Calculated properties

Cs4BrClF2 (P2/m) / r2SCAN+rVV10 / ΔE(VB1–VB2) 0.04 eV
InCuZr4N2 (#187) / r2SCAN meta-GGA / reflectivity for light of wavelength 450 nm 49 % / reflectivity for light of wavelength 550 nm 47 % / reflectivity for light of wavelength 633 nm 51 % / reflectivity for light of wavelength 650 nm 52 %
La2VIr3P4 (P-4m2) / r2SCAN meta-GGA / E_form -1.16 eV atom⁻¹
Co2N (#58), biaxially strained by +2.4% in the (001) plane, cell otherwise fixed / HSE06 hybrid DFT / minimum optical phonon frequency ω_min at the Γ point (imaginary modes negative) -33.01 1/cm
delafossite GaCuO2 / optB88-vdW (remark: without LO-TO splitting) / maximum zone-center phonon frequency (no LO-TO splitting) 686 1/cm; vs measured: highest zone-centre phonon = 729 cm⁻¹ (rhombohedral delafossite, Raman spectroscopy)
GaNi4Ge3 (#8) / r2SCAN meta-GGA / elastic stiffness constant C44 81.3 GPa / elastic stiffness constant C55 56.4 GPa / elastic stiffness constant C66 81.3 GPa / elastic stiffness constant C15 -7.9 GPa / elastic stiffness constant C25 1.5 GPa / elastic stiffness constant C35 -29.5 GPa
Th2Zn17-type Fe17Y2 / r2SCAN meta-GGA / ρλ along the worst axis 23.2 ×10⁻¹⁶ Ω m² / current spin polarisation P 78 %
AlAuPt6 (#123) / r2SCAN meta-GGA / ρλ along the worst axis 7.75 ×10⁻¹⁶ Ω m²